* Ba2SeH2 in P-3m1, neutral H-site vacancy (V(H)), 30-atom supercell: r2SCAN net μ_spin per cell 1 Bohr magnetons, highest spin moment of any atom 0.040 Bohr magnetons
* Ruddlesden-Popper ZrBa2O4 in I4/mmm: r2SCAN, quasi-harmonic to first order α_V/3 at 300 K (r2SCAN) 10.3 10⁻⁶/K, average linear thermal expansion coefficient from 300 to 1000 K calculated with r2SCAN 11.1 10⁻⁶/K, mode-averaged Grüneisen parameter at 300 K calculated with the r²SCAN functional 1.68, isochoric temperature derivative of pressure at 300 K from r2SCAN 3.52 MPa/K
* MoNiP2 in P63/mmc, holes: r2SCAN + SOC (remark: The undoped crystal's own electrons and holes change the coefficient by 10 μV/K or more up to 10²¹ per cm³ at 300 K, up to 10²¹ at 600 K and up to 10²¹ at 900 K, and the second set's often at heavier doping and lower temperature too. Those values, of which some even have their sign reversed, hang on the overlap, and on giving electrons and holes the same relaxation time. r2SCAN can close a real gap. HSE06 gives these bands no gap) thermoelectric power (TEP) at 900 K with doping of 1e+20 per cubic centimetre -4 μV/K, thermoelectric power (TEP) at 900 K with doping of 1e+21 per cubic centimetre 0 μV/K
* YVO4 in I41/amd: PBEsol (remark: without LO-TO splitting) highest Γ-point phonon frequency 902 cm-1; vs experiment: highest zone-centre phonon 892 cm⁻¹ (Raman scattering)